Computed values

Compound	Space group	Method	Cv (T = 50 K) [J/(mol K)]	Cv (T = 100 K) [J/(mol K)]	Cv (T = 200 K) [J/(mol K)]	Cv (T = 298 K) [J/(mol K)]	Cv (T = 600 K) [J/(mol K)]	Cv (T = 1000 K) [J/(mol K)]	experiment
AgCuSb2Se4	C2	r2SCAN+rVV10	98.4	157.6	187.2	193.6	198.4	199.2	-
Ca3In2P4	Pnnm	r2SCAN	55.8	128.7	189.0	207.0	219.6	223.2	-
rubidium magnesium hydride Rb$_{2}$MgH$_{4}$	Pnma	r2SCAN	46.9	72.1	99.4	117.6	148.4	163.1	-
manganese gallium selenide MnGa$_{2}$Se$_{4}$	I$\bar{4}$	r2SCAN	59.5	114.1	154.0	164.5	172.2	173.6	-
lithium vanadium chloride LiVCl$_{4}$	P$\bar{1}$	r2SCAN+U+rVV10	30.0	77.4	121.8	136.2	145.8	148.2	-
barium manganese arsenide Ba$_{2}$MnAs$_{2}$	Ibam	r2SCAN+rVV10	58.5	97.0	116.5	121.0	123.5	124.5	-
BiAlNi₂Zr₂	I-42d	r2SCAN	32.4	85.8	127.2	138.6	147.0	148.8	-
MnFeSe2	P-4m2	r2SCAN+rVV10	30.8	63.6	87.6	94.0	98.4	99.2	-
hexagonal YPO$_{4}$	P6$_{2}$22	r2SCAN	15.0	43.8	79.2	99.6	129.6	141.6	YPO4 (I41/amd): heat capacity 99.24 J/(mol K) (298.15 K, experimental value quoted from Gavrichev et al. 2010)
barium zirconium oxide BaZrO$_{3}$	R$\bar{3}$c	r2SCAN	24.5	55.5	89.0	104.0	118.5	122.5	BaZrO3 (Pm-3m): heat capacity 24.31 cal/(mol K) (298 K)
BaMnF5	P212121	r2SCAN+U	37.8	82.6	130.2	149.8	167.3	172.2	-
manganese palladium phosphide Mn$_{3}$Pd$_{20}$P$_{6}$	Fm$\bar{3}$m	r2SCAN	252	476	632	679	710	719	-
lithium manganese vanadium fluoride LiMnVF$_{6}$	P321	r2SCAN+U	26.1	82.8	156.6	188.1	214.2	220.5	-
dravite (NaMg$_{3}$Al$_{6}$Si$_{6}$O$_{18}$(BO$_{3}$)$_{3}$(OH)$_{4}$)	-	r2SCAN	49	216	572	805	1118	1237	-
YTeO$_{3}$(NO$_{3}$)	Cmce	r2SCAN+rVV10	36.9	81.0	127.8	155.7	196.2	212.4	-
NiAs-type MgSe	P63/mmc	r2SCAN	12.2	30.6	43.4	46.8	49.0	49.6	MgSe (rock salt, Fm-3m): heat capacity 47.98 J/(mol K) (298 K)
Fe3OF5	C2/m	r2SCAN+U	27.9	87.3	159.3	189.0	214.2	220.5	-
CuZnGaSe3	Cm	r2SCAN	50.4	99.6	133.2	141.6	147.6	148.8	-
MgSeO$_{4}$	Cmcm	r2SCAN	13.2	41.4	82.8	105.6	133.8	143.4	-
scandium ruthenium silicide ScRuSi	P$\bar{6}$2m	r2SCAN	8.7	31.8	56.7	65.4	72.3	73.8	-
Cr$_{2}$AlC MAX phase	P6$_{3}$/mmc	r2SCAN	4.4	26.8	60.8	76.8	92.8	97.2	heat capacity 84 J/(mol K) (ceramic, 298 K)
magnesium nickel oxide Mg$_{7}$NiO$_{8}$	P4/mmm	r2SCAN+U	10	69	218	296	370	387	-
hafnium zirconium oxide Hf$_{3}$ZrO$_{8}$	P1	r2SCAN	30	86	176	226	276	290	-
Mg5Al7O16	P2/m	r2SCAN	17	104	336	479	630	672	-